With optB86b-vdW, we obtain for wurtzite indium mononitride an isotropic shear modulus of 52.1 GPa, a Young's modulus (isotropic average) of 138 GPa, an effective isotropic Poisson ratio of 0.322, a c11 of 205 GPa, a c12 of 101 GPa and a c13 of 83.2 GPa. Experimentally, it has a C12 of 104 GPa (wurtzite, 300 K). Experimentally, InN (P63mc) has a C11 of 225 GPa (film, grazing-incidence inelastic x-ray scattering) and a C13 of 108 GPa (film, grazing-incidence inelastic x-ray scattering).
Calculations on trigonal Nb3SIBr3Cl3 in P3m1, #156 with r²SCAN+rVV10 yield a ΔE_hull of 0.0 meV atom⁻¹, a cohesive energy of 4.36 eV per atom, a ρ_calc of 4.73 g/cm3 and a SOC-corrected formation energy of -1.336 eV per atom.
Calculations on xanthiosite (trinickel bis(arsenate)) with r²SCAN+U yield a V/N of 10.8 Å³/atom. Measurements on it find a volume of 10.79 Å³/atom (diffraction).
Calculations on a C–Sr defect pair (C(O)–Sr(Hf)) in monoclinic hafnium(IV) oxide in P2_1/c, #14 with DFT (r2SCAN) (remark: the host may rearrange around C_O–Sr_Hf(+1)) yield a metastable (+1/0) thermodynamic transition level above the valence band edge of 2.58 eV.
Calculations on monoclinic Zn4PtPd in C2/m, #12 with DFT (r2SCAN) yield a stiffness coefficient c11 of 211 GPa, a stiffness coefficient c12 of 142 GPa, a stiffness coefficient c13 of 103 GPa, a stiffness coefficient c22 of 178 GPa, a stiffness coefficient c23 of 118 GPa and a stiffness coefficient c33 of 228 GPa.
With DFT (r2SCAN), we obtain for monoclinic AuP2 in C2/c, #15 a σ_abs/V for a small spherical nanoparticle in water at λ = 400–700 nm of 11 μm²/μm³ and a σ_abs/V for a small spherical nanoparticle in water at λ = 700–1350 nm of 9.6 μm²/μm³.
With DFT-PBEsol, we obtain for orthorhombic PdNiCs4SbP3 in Amm2, #38 (temperature: 300) a phonon thermal conductivity κ_ph in the best heat-conducting direction at 300 K (Boltzmann transport, PBEsol functional) of 0.30 W/m-K, an average lattice thermal conductivity of the isotopically pure crystal at 300 K (BTE, PBEsol) of 0.25 W/m-K, a four-phonon scattering fraction for heat-carrying phonons at 300 K (BTE, PBEsol) of 25.5 %, a MFP above which phonons contribute half of κ_L at 300 K from the Boltzmann transport equation with PBEsol of 3.5 nm, an a-axis lattice thermal conductivity at 300 K (BTE, PBEsol) of 0.30 W/m-K and a PBEsol phonon thermal conductivity in the b direction at 300 K from Boltzmann transport theory of 0.29 W/m-K.
Calculations on trigonal U2AsN2 in P-3m1, #164 with DFT (r2SCAN) yield an As 4p orbital occupancy per atom of 3.4, a DOS-weighted average of E − E_F over occupied As 4p states of -2.25 eV, a N 2p orbital occupancy per atom of 3.7 and a DOS-weighted average of E − E_F over occupied N 2p states of -3.86 eV.
With DFT (r2SCAN), we obtain for tetragonal Au4Cu4Ge in I4/mmm, #139 (remark: metallic, and in good metals electrons carry most of the heat) a B/G ratio of 6.56, a longitudinal speed of sound of 3.51 km s⁻¹, a shear-wave speed c_s of 1.25 km s⁻¹, a mean acoustic wave velocity of 1.42 km s⁻¹, a characteristic Debye temperature Θ of 171 K and a minimum lattice thermal conductivity of 0.55 W/m-K.
With r²SCAN+rVV10, we obtain for triclinic NiSe4 in P1, #1 a formation energy of -0.18 eV per atom.
Calculations on monoclinic CoSbTe in P2/m, #10 with DFT (r2SCAN) yield an electric field gradient (EFG) V_zz at antimony nuclei of -8.44 ×10²¹ V/m², a Sb-site field-gradient asymmetry parameter of 0.98, a Sb quadrupolar coupling constant C_Q (absolute value) of 111 MHz, a highest NQR transition frequency for Sb of 29.4 MHz, an electric field gradient (EFG) V_zz at tellurium nuclei of 27.6 ×10²¹ V/m² and a Te-site field-gradient asymmetry parameter of 0.19.
Calculations on Bi(0001) on tetragonal zirconia-structured HfO2(001) with r²SCAN+rVV10 yield an interfacial separation of 2.56 angstrom.
Calculations on a tetragonal PdCoFeMn(110) slab in P4mm, #99 (5.8 Å slab) with DFT (r2SCAN) yield a density of states within about 0.2 eV of the Fermi energy of 0.584 states/eV per atom, an electron spin polarization in an energy window around E_F of -60.57 % and a largest local magnetic moment (spin contribution) of 4.213 μB.
Calculations on cubic Pr3Sb5O12 in I-43m, #217 with DFT (r2SCAN) yield a clamped-ion dielectric permittivity ε(∞) of 4.51, an ionic part of the relative permittivity of 15.4, a real part of the refractive index of 2.12, an optical anisotropy Δn of 0.000, an electronic zero-frequency reflectivity R(0) of 0.129 and an electronic contribution to the polarizability of 44.1 Å³ per formula unit.
With r²SCAN+rVV10, we obtain for C22H24O16Sm2 in P-1 (remark: 4f levels left out) a calculated derivative of the smallest direct gap with respect to ln V of -0.88 eV and a bulk modulus −V(∂P/∂V) of 28.0 GPa.
Calculations on orthorhombic Bi3Sr2 in Pnna, #52 with r²SCAN+rVV10 yield a σ_abs/V for a small spherical nanoparticle in water at λ = 400–700 nm of 18 μm²/μm³ and a σ_abs/V for a small spherical nanoparticle in water at λ = 700–1350 nm of 6.4 μm²/μm³.
With DFT (r2SCAN), we obtain for tetragonal Al18AuPtBa5 in P4/nmm, #129 a V/N of 23.1 Å³/atom.
Calculations on monoclinic Ga2FeGeO6 in C2/c, #15 with r²SCAN+U shifted to the HSE06 gap yield a long-wavelength refractive index of 1.94, a clamped-ion dielectric permittivity ε(∞) of 3.75, a real refractive index (589 nm) of 1.98, a static electronic birefringence of 0.044, a 589 nm birefringence of 0.049 and a direct absorption onset at α = 1 μm⁻¹ of 3.47 eV.
With r²SCAN+rVV10 and r²SCAN, we obtain for cubic TiBa4P4 in P-43n, #218 a stiffness coefficient c11 of 81.3 GPa, a stiffness coefficient c12 of 27.5 GPa and a stiffness coefficient c44 of 16.3 GPa.
Calculations on Y3Ag3Ge2Si in P-62m with DFT (r2SCAN) yield an Y 4d projected DOS at the Fermi level (states/eV per Y atom) of 0.21, an Ag 4d projected DOS at the Fermi level (states/eV per Ag atom) of 0.014, a Ge 4s projected DOS at the Fermi level (states/eV per Ge atom) of 0.002, a Ge 4p projected DOS at the Fermi level (states/eV per Ge atom) of 0.023 and a Si 3p projected DOS at the Fermi level (states/eV per Si atom) of 0.14.
With DFT (r2SCAN), we obtain for 312 MAX phase Ti3GeC2 a CIELAB lightness L* of 76, a CIE a* of -1, a b* (CIELAB color) of 3 and a CIE 1976 a,b chroma of 3.
Calculations on Pt6CuSn in P4/mmm with DFT (r2SCAN) yield an electric field gradient (EFG) V_zz at copper nuclei of 0.38 ×10²¹ V/m², a Cu-site field-gradient asymmetry parameter of 0.00, a Cu quadrupolar coupling constant C_Q (absolute value) of 2.03 MHz, a highest NQR transition frequency for Cu of 1.01 MHz, an electric field gradient (EFG) V_zz at tin nuclei of 0.71 ×10²¹ V/m² and a Sn-site field-gradient asymmetry parameter of 0.00.
With DFT (r2SCAN), we obtain for hexagonal In3IrLa8 in P6_3mc, #186 a closest La–Ir contact distance of 2.93 angstrom and a closest La–In contact distance of 3.27 angstrom.
Calculations on monoclinic silver fluorosulfonate in P2_1, #4 with DFT (r2SCAN) yield a V/N of 13.9 Å³/atom.
With hybrid DFT (HSE06), we obtain for tetragonal In9RbCs2 in I-4m2, #119 a calculated direct band gap of 0.39 eV, a calculated energy gap including spin-orbit interaction of 0.24 eV and a calculated lowest direct energy gap with spin–orbit effects of 0.37 eV.
With r²SCAN+rVV10, we obtain for triclinic C18H15BrF3NO in P1, #1 an electron effective mass at 4° from the a axis of 1.1 m0, a m_e* at 17° from the ab-plane normal of 5.1 m0 and an effective mass of electrons at an angle of 16° to the crystallographic b axis of 8.8 m0.
With DFT (r2SCAN), we obtain for tetragonal RhMn2Cr in P4/mmm, #123 a V/N of 13.9 Å³/atom.
Calculations on cubic RhYSr2O6 in Fm-3m, #225 with DFT (r2SCAN) yield a closest Rh–O contact distance of 1.93 angstrom, a closest Y–O contact distance of 2.17 angstrom and a closest Sr–O contact distance of 2.90 angstrom.
With DFT (r2SCAN), we obtain for Nd2O2Te in I4/mmm a closest Nd–O contact distance of 2.34 angstrom and a closest Nd–Te contact distance of 3.54 angstrom.
Calculations on orthorhombic AuNa3O2 in Ibam, #72 with r²SCAN shifted to the HSE06 gap yield a refractive index at 589 nm for light polarized along a of 2.07, a n_b(589 nm) of 2.06 and a n_c(589 nm) of 2.29.
With r²SCAN+rVV10, we obtain for tetragonal Ba8As5Cl in I-4, #82 a Cl 3p orbital occupancy per atom of 5.8 and a chlorine 3p band centre (filled states only, valence band top at zero) of -5.13 eV.
With DFT (r2SCAN), we obtain for tetragonal ZnPt4Sc2Si3 in P-4m2, #115 a plasma energy ħω_p of 3.95 eV, a root mean square (RMS) electron velocity on the Fermi surface of 4.12 ×10⁵ m/s, a resistivity–mean free path product (ρλ) of 14.7 ×10⁻¹⁶ Ω m², a minimum unscreened plasma frequency of 3.38 eV, a maximum plasma frequency of 4.21 eV and a resistivity scaling figure of merit ρλ for the best axis of 12.5 ×10⁻¹⁶ Ω m².